Simulation summary

tetragonal Sr2Cu2HgO2Se2 in I4/mmm was studied in r2SCAN meta-GGA, where its lowest zone-center optical phonon frequency (negative if imaginary) equals -30.63 cm-1. Within r2SCAN meta-GGA, cubic Laves phase NbCr2 is found to have a G of 63.5 GPa, a Young's modulus E of 175 GPa, a Poisson's coefficient ν of 0.38, a crystallographic density Dx of 7.92 g/cm3, an inverse volume compressibility of 243 GPa and a universal anisotropy factor AU of 0.18. In experiments on NbCr2 (Fd-3m), the shear modulus is 79.6 GPa (experiment quoted from Chu et al. 1995), the Young's modulus is 220 GPa (Laves), the Poisson's ratio is 0.34 (experiment quoted from Chu et al. 1995), the density is 7.7 g/cm³ and the bulk modulus is 229.4 GPa (experiment quoted from Chu et al. 1995). Within r²SCAN+rVV10, tetragonal CaSnBi2 in P4/mmm is found to have a 11 component of the elastic stiffness tensor in Voigt notation of 63.0 GPa, a 12 component of the elastic stiffness tensor in Voigt notation of 38.2 GPa, a 13 component of the elastic stiffness tensor in Voigt notation of 29.1 GPa, a 33 component of the elastic stiffness tensor in Voigt notation of 107 GPa, a 44 component of the elastic stiffness tensor in Voigt notation of 5.5 GPa and a 66 component of the elastic stiffness tensor in Voigt notation of 28.5 GPa. Within r2SCAN meta-GGA, orthorhombic Sm2ReC2 in Pnma is found to have a Drude plasma energy ħΩ_p of 2.34 eV, an RMS Fermi velocity of 3.16 ×10⁵ m/s, a λ × ρ0 of 31.3 ×10⁻¹⁶ Ω m², a smallest principal plasma frequency of 2.03 eV, a maximum Drude plasma frequency of 2.65 eV and a figure of merit ρλ along the optimal transport axis of 25.8 ×10⁻¹⁶ Ω m².